According to r²SCAN with HSE06 band edges, a N_O center in kyanite (Al₂SiO₅) (site 2i at 0.26 0.5 0.72, in the growth that favours it most) has a formation energy (charge +3, Fermi level at VBM) of 0.41 eV, a formation energy (charge 0, Fermi level at VBM) of 2.32 eV and a formation energy (charge -1, Fermi level at VBM) of 5.62 eV. According to r²SCAN+rVV10, Fd-3m ZnAl2O4(110) on F-43m LiZnN(110) has a work of separation of 1.74 J/m2, a minimum interfacial distance of 1.80 Å and an interfacial dipole of 0.64 eV. According to r2SCAN meta-GGA, TaIrCo₄ (F-43m) (-1.5% biaxial strain in the (001) plane) has a calculated E_g of 0.00 eV. At the r2SCAN meta-GGA level, the random-alloy phase of Sc₀.₇₅Lu₀.₂₅Ag₄ (I4/m) shows a ΔE_mix of 0.9 meV/atom, an enthalpic interaction parameter of 0.023 eV per shared site, a crystallographic density D_x of 9.41 g/cm^3 and a relative volume of mixing ΔV_mix/V_Vegard of 0.0 %. According to r²SCAN+U+rVV10 shifted to the HSE06 gap, Co₂ClF₃ (C2/m) has a long-wavelength index of refraction of 1.61, an ε_∞ of 2.60, a real part of the complex refractive index at 589 nm of 1.63, a long-wavelength Δn of 0.054, a double refraction for 589 nm light of 0.058 and an Abbe value of 50. At the r²SCANh level, PbTe₈Se₇O₃₂ (P1) shows a calculated band gap in the presence of spin-orbit coupling of 2.84 eV, a crystallographic density D_x of 4.92 g/cm^3 and an energy above the convex hull of competing phases of 49 meV/atom. In experiments on Pt5Se4 (P21/c), a = 6.577, b = 4.61, c = 11.122 Å (X-ray diffraction, on the paper's own axes). According to HSE06 hybrid DFT, luberoite (Pt₅Se₄) has a lattice parameter a of 6.581 Å, a lattice parameter b of 4.643 Å, a c lattice constant of 11.150 Å and an angle between the a and c axes of 102.02 deg. At the r²SCAN+rVV10 with HSE06 band edges level, a V_Mg center in MgCdSe₂ (P3m1) shows a zero-phonon line for electron capture in charge state -1 of 1.03 eV, a relaxation energy E_rel (electron capture, initial charge -1) of 0.50 eV, an average phonon energy for electron capture in charge state -1 of 25 meV, a lower limit on the Huang–Rhys factor for electron capture by a center of charge -1 of 20.3, a classical electron capture barrier for charge state -1 of 0.14 eV and a luminescence band maximum for radiative capture of an electron by the defect with charge -1 of 0.53 eV. At the r²SCAN+SOC level, C₇H₁₅NO₃ (P2₁) shows a spin-splitting energy ΔE (VB) of 0.00 meV and a conduction-band spin splitting Δ_c of 0.00 meV. According to r²SCAN and r²SCAN+rVV10, Dy(H₂PO₂)₃ (C2/m) (remark: has imaginary modes) has an ε_∞ of 2.58, a refraction index of 1.61, a n_max − n_min of 0.051, an optical reflectivity at photon energies below E_g of 0.054, an α_e of 16.3 Å³ per formula unit and a maximum polar-mode LO frequency ω_LO of 2476 1/cm. According to DFT (PBEsol), AuFeO₂ (R-3m) (remark: doubtful: it relaxed to a cell whose proportions differ from the given one's by over 8%; without LO-TO splitting) has a highest phonon wavenumber at q = 0 (without LO–TO splitting) of 607 1/cm. According to r²SCAN+rVV10, zirconium germanate (I4₁/amd) has an enthalpy of formation of -2.84 eV/atom. At the r2SCAN meta-GGA level, La3NiInS7 (P63) shows a first moment of the normalized lanthanum partial phonon density of states of 104 1/cm, a first moment of the normalized nickel partial phonon density of states of 138 1/cm, a first moment of the normalized indium partial phonon density of states of 131 1/cm and a first moment of the normalized sulfur partial phonon density of states of 223 1/cm. According to r²SCAN+rVV10, BaCe₂ZnP₄ (Cmcm) has a conduction-band density-of-states effective mass of 2.5 m_e, an effective density of states in the conduction band at room temperature of 9.9e+19 cm⁻³, a ΔE to next CB of 0.00 eV, a hole effective mass m_h* of 1.8 m_e, a valence-band density-of-states effective mass of 4.0 m_e and an effective density of states for holes at room temperature of 2e+20 cm⁻³. At the HSE06+SOC level, CB electrons in SrAgScSe₃ (P2₁/m) shows a Seebeck coefficient at 900 K and a carrier concentration of 1e+18 cm⁻³ of -580 uV/K, a Seebeck coefficient at 900 K and a carrier concentration of 1e+19 cm⁻³ of -382 uV/K, a Seebeck coefficient at 900 K and a carrier concentration of 1e+20 cm⁻³ of -192 uV/K and a Seebeck coefficient at 900 K and a carrier concentration of 1e+21 cm⁻³ of -52 uV/K. According to HSE06 hybrid DFT, BaTi₄S₈ (R-3m) has an enthalpy of formation of -1.69 eV/atom. At the r²SCAN with HSE06 band edges level, a F_O center in foordite tin niobate (site 8f at 0.14 0.46 0.93) (remark: further charges may be stable) shows a ZPL for capture of a valence-band hole (initial charge state 0) of 2.03 eV, a relaxation energy E_rel (hole capture, initial charge 0) of 0.57 eV, a mean phonon energy ħω for hole capture at q = 0 of 76 meV, a Huang–Rhys factor (lower bound) for hole capture in the 0 charge state of 7.6, a classical barrier height E_b for nonradiative h⁺ capture at q = 0 of 0.93 eV and a peak emission energy E_em for hole capture at charge 0 (if radiative) of 1.46 eV. At the r2SCAN meta-GGA level, LaRu2Sn2B (P4/mmm) shows a Fermi-level density of states g(E_F) in the presence of SOC of 0.37 per eV per atom. According to AM05, V2Ga (I4/mmm) has an atomic volume of 13.4 Å³/atom. According to r2SCAN meta-GGA, Cs₂Ga₂SeTe₃ (C2) (remark: without LO-TO splitting) has a highest phonon wavenumber at q = 0 (without LO–TO splitting) of 226 1/cm. According to r²SCAN+rVV10, beta-tellurium dioxide (at 600 K) has a 50% thermal conductivity accumulation frequency at 100 nm grain size of 50 1/cm and a 90% thermal conductivity accumulation frequency at 100 nm grain size of 325 1/cm. In the lab, Ag2SO4 (orthorhombic, Fddd) shows a density of 5.45 g/cm³ (302.4 K). According to r2SCAN meta-GGA, silver sulphate (Fd-3m) has an E_above_hull of 43 meV/atom, a cohesive energy (E_coh) of 3.81 eV/atom and a crystallographic density D_x of 5.93 g/cm^3. At the r²SCAN with HSE06 band edges level, a V_Zn center in stannite CZTSe (in the growth that favours it most) (remark: further charges may be stable) shows a formation energy (charge -1, Fermi level at VBM) of 1.66 eV and a formation energy (charge -2, Fermi level at VBM) of 1.87 eV. According to r2SCAN meta-GGA, Mg₂PtIrO₈ (Cmmm) has a η of the EFG at Mg of 0.99, a Mg NQCC (absolute value) of 1.20 MHz and a highest-frequency Mg NQR line of 0.317 MHz. According to r2SCAN meta-GGA, V3B2 on 3C-SiC(001) has an interfacial energy per unit area (γ_int) of 2.41 J/m2. According to HSE06 hybrid DFT, Ba6IrTe2I3 (C2/m) has a size of the largest magnetic moment inside any iridium atomic sphere of 0.16 μ_B. According to HSE06 hybrid DFT, Y₂AlN₃ (Immm) (+2.4% biaxial strain in the (010) plane, other dimensions held) has a calculated smallest direct gap of 2.363 eV. According to r2SCAN meta-GGA, Sc₂MoRh₅B₂ (P4/mbm) has a reflectance (λ = 450 nm) of 53 %, a reflectance (λ = 550 nm) of 50 %, a reflectance (λ = 633 nm) of 48 % and a reflectance (λ = 650 nm) of 48 %. At the r²SCAN+SOC level, Zr2TiNi4Sb4 (I-42m) (remark: The undoped crystal's own electrons and holes change the coefficient by 10 μV/K or more up to 10¹⁸ per cm³ at 600 K and up to 10¹⁹ at 900 K, and the second set's often at heavier doping and lower temperature too. Those values, of which some even have their sign reversed, hang on the gap, and on giving electrons and holes the same relaxation time. HSE06 gives these bands a gap of 0.69 eV) shows an intrinsic Seebeck coefficient at room temperature of 186 uV/K, an intrinsic Seebeck coefficient at 600 K of 15 uV/K and an intrinsic Seebeck coefficient at 900 K of -63 uV/K. At the r2SCAN meta-GGA level, V2MoCr (R-3m) (remark: metallic, and in good metals electrons carry most of the heat) shows a bulk/shear modulus ratio of 1.78, a longitudinal elastic wave velocity (v_l) of 5.81 km s⁻¹, a transverse sound velocity of 3.30 km s⁻¹, a Debye velocity of 3.66 km s⁻¹, a Debye temperature of 457 K and a minimum phonon thermal conductivity of 1.2 W/m-K. According to r2SCAN meta-GGA, V_Al-mediated Ca_Al diffusion in corundum aluminum oxide (4- charge state) (remark: 2 of the search's elastic bands or relaxations gave no result, which could hide a lower path; The guest and the vacancy have formal charges of one sign, so they may repel, and be kept together only by the definition; this method missed its lab check) has a diffusion barrier in the (0 0 1) plane of 2.55 eV. According to r²SCAN+U, Reuss's bound at 300 K, Mg₂NiO₃ (C2/m) has a K_R (300 K, r2SCAN+U) of 171.7 GPa.